Computed values

r2SCAN+rVV10 predicts that Ag5NpCl12 (P-1, no. 2) has a net moment of 0.00 μB per atom. a Pourbaix diagram (r2SCAN, with tabulated energies of ions and oxides) gives calcium hexafluorosilicate (CaSiF6) (P6_3/m, no. 176) (pH: 7) a driving force to decompose in water at pH 7 and 1.23 V of 0.37 eV per atom, a share of its atoms other than O and H that dissolve or leave as gas at pH 7 and 1.23 V of 100 % and a volume of the solids with oxygen that it turns into at pH 7 and 1.23 V, over its own of 0.0. r2SCAN gives Sr2LaY (P4mm, no. 99) a resistivity times mean free path along worst axis of 215 ×10⁻¹⁶ Ω m² and a spin polarisation of current of -14 %. PBEsol predicts that ScPd2Ag (P4/mmm, no. 123) has a bulk modulus of 151 GPa.